Q: What does HSE06 give for Be15Ge16SbP32 (space group P-4)?
A: The total magnetic moment per atom is 0.00 μ_B/atom.

Task: estimate the optPBE-vdW result for FeCo2Sn (space group P4/mmm).
Answer: total magnetic moment per atom 1.34 μ_B/atom
Experiment gives FeCo2Sn (Fm-3m) a saturation moment per atom of 1.295 μB (film, 5 K, magnetometry).

Task: estimate the HSEsol result for defect chalcopyrite HgAl$_{2}$Te$_{4}$.
Answer: total magnetic moment per atom 0.00 μ_B/atom

Q: What does r²SCAN+U+rVV10 give for Li$_{3}$Mn$_{2}$Cl$_{8}$ (space group C2/m)?
A: The total magnetic moment per atom is 0.69 μ_B/atom.

Task: estimate the r2SCAN result for RaAmTa$_{2}$O$_{7}$ (space group Immm).
Answer: total magnetic moment per atom 0.00 μ_B/atom

Q: What does r2SCAN give for CsOsO4 (space group I41/a)?
A: The total magnetic moment per atom is 0.00 μ_B/atom.

Task: estimate the vdW-DF-cx result for L12 UAl$_{3}$ (remark: in its own antiferromagnetic order).
Answer: total magnetic moment per atom 0.00 μ_B/atom

Q: What does r²SCAN+rVV10 give for Na$_{2}$LiSnBr$_{6}$ (space group R3)?
A: The total magnetic moment per atom is 0.00 μ_B/atom.